Calculated properties

Within r2SCAN, MgMnF6 (R-3) is found to have a formation energy of -3.1 eV atom⁻¹.
Within r2SCAN, Na3Ce2HfS6 (C2/m) is found to have a magnitude of m_s(Ce) with SOC of 1.01 Bohr magnetons.
Ni3Al5 (C2/c) was studied in r2SCAN, where its imaginary part of the dielectric constant due to interband transitions at 0.5 eV equals 66, its imaginary part of the dielectric constant due to interband transitions at 0.75 eV equals 32, its imaginary part of the dielectric constant due to interband transitions at 1 eV equals 24, its imaginary part of the dielectric constant due to interband transitions at 1.25 eV equals 30, its imaginary part of the dielectric constant due to interband transitions at 1.5 eV equals 33 and its imaginary part of the dielectric constant due to interband transitions at 2 eV equals 27.
Ce3YO (Pm-3m) (pressurized to 0.5 GPa) was studied in HSE06, where its calculated E_g equals 0.0 eV.
Within r2SCAN, VRh4Ga3 (P4/mmm) is found to have a shear modulus of 77.4 GPa, a modulus of elasticity in tension of 207 GPa, a Poisson's coefficient ν of 0.34, a density of 10.2 g/cm³, a bulk modulus (K) of 210 GPa and a universal anisotropy factor A_U of 0.64.
Within HSE06 + SOC, Sr2SnSbP (P21/m) is found to have an intrinsic electrical conductivity in the most conductive direction divided by the relaxation time at 600 K of 0.0050 ×10¹⁸ per Ω m s, an intrinsic electrical conductivity in the most conductive direction divided by the relaxation time at 900 K of 0.12 ×10¹⁸ per Ω m s, a σ/τ (no doping, second principal direction, T = 600 K) of 0.0018 ×10¹⁸ per Ω m s, a σ/τ (no doping, second principal direction, T = 900 K) of 0.042 ×10¹⁸ per Ω m s, a smallest principal value of intrinsic σ/τ at 600 K of 0.00073 ×10¹⁸ per Ω m s and a smallest principal value of intrinsic σ/τ at 900 K of 0.017 ×10¹⁸ per Ω m s.
FeNiSi2 (Cm) was studied in r2SCAN, where its formation energy equals -0.3 eV atom⁻¹.
Within r2SCAN, In2Si2O7 (P41212) is found to have a magnetization M of 0.0 Bohr magnetons per atom.
Within r2SCAN, Sm3MnGaS7 (P63) (remark: without LO-TO splitting) is found to have a maximum zone-center phonon frequency (no LO-TO splitting) of 383 cm⁻¹.
A random alloy of CdSe0.1Te0.9 (P63mc) was studied in HSE06, where its calculated SOC-corrected band gap equals 1.30 eV and its calculated band gap bowing parameter equals 0.63 eV.
SnNb2O6 (R3m) was studied in r2SCAN, where its hole effective mass in the ab plane equals 27 m_0 and its hole effective mass along c equals 1.2 m_0.
Within r²SCAN+U, CrVO3 (C2) is found to have a calculated minimum direct band gap of 1.42 eV.
Within r²SCAN+rVV10 with HSE06 band edges, Pd(001) on MgCO3(10−14) (calcite structure) is found to have a φ_Bn of 3.07 eV.
Within HSE06 + SOC, GaSb/Al0.0625Ga0.9375Sb on In0.375Ga0.625Sb(001) is found to have a conduction band lineup (second layer measured from the first layer) of 0.0236 eV, a valence band lineup (first layer measured from the second layer) of 0.0312 eV, a calculated band gap of the first layer of 0.239 eV and a calculated band gap of the second layer of 0.294 eV.
Within r²SCAN+rVV10, Sr2MgPd4Bi3 (P-4m2) is found to have a modulus of the magnesium nuclear quadrupole coupling e²Qq/h of 4.11 MHz and a highest ν_NQR(Mg) of 1.23 MHz.
Within r2SCAN, AgAu5Zn6 (Immm) is found to have a N(E_F) including spin-orbit coupling of 0.22 per eV per atom.
MgScGaCl6 (P-31c) was studied in r²SCAN+rVV10, where its energy above the convex hull equals 49 meV atom⁻¹, its cohesion energy equals 3.90 eV atom⁻¹ and its density equals 2.54 g/cm³.
Within r²SCAN+rVV10 and r²SCAN, Cu4ZrTe4 (I-42m) is found to have an elastic constant C11 of 87.1 GPa, an elastic constant C12 of 42.4 GPa, an elastic constant C13 of 46.1 GPa, an elastic constant C33 of 97.2 GPa, an elastic constant C44 of 32.4 GPa and an elastic constant C66 of 39.6 GPa.
Within r2SCAN, L12 LaSn3 (Pm-3m) is found to have a B_0 of 59 GPa. In the lab, it shows a bulk modulus of 51.5 GPa (295 K, from elastic constants of the neutron phonon dispersion).
Ra3(AsO4)2 (R-3m) was studied in r2SCAN, where its calculated smallest direct gap including spin–orbit coupling (SOC) equals 4.93 eV.
Within PBEsol+DMFT, W3NbAl2N2 (P3m1) is found to have a max. long-lived d moment (PM state) of 0.145 Bohr magnetons, an instantaneous d-shell moment (maximum over sites) of 1.690 Bohr magnetons and a quasiparticle mass enhancement 1/Z of 1.024.
Within r²SCAN with HSE06's shift, melt-quenched amorphous Ta2O5-Nb2O5-ZrO2 (molar ratio 44.3:19.7:36.1) (remark: a learned potential made the glass) is found to have a calculated Tauc band gap of 4.530 eV and a n at 633 nm of 2.119.
Within r2SCAN, TaV2Rh (Ama2) is found to have a per-atom electron population of the occupied Ta(5d) states of 4.1, a tantalum 5d band centre (filled states only, Fermi level at zero) of -2.54 eV, a per-atom electron population of the occupied V(3d) states of 3.9, a vanadium 3d band centre (filled states only, Fermi level at zero) of -1.77 eV, a per-atom electron population of the occupied Rh(4d) states of 8.1 and a rhodium 4d band centre (filled states only, Fermi level at zero) of -3.64 eV.
La2ZnO4 (C2/m) was studied in r2SCAN, where its b-axis electron effective mass equals 0.54 m_0, its electron effective mass along a direction 2° from [001] equals 0.58 m_0 and its effective mass of electrons at an angle of 2° to the normal of the (100) plane equals 0.66 m_0.